The ionization energy of the iodine atom is 10.45 eV. Xenon's ionization energy is 12.13 eV. The element cesium has an ionization energy of 3.89 eV. The ionization energy of the barium atom is 5.21 eV. Tables give the ionization energy of lanthanum as 5.58 eV. What is the ionization energy of cerium? It is 5.54 eV.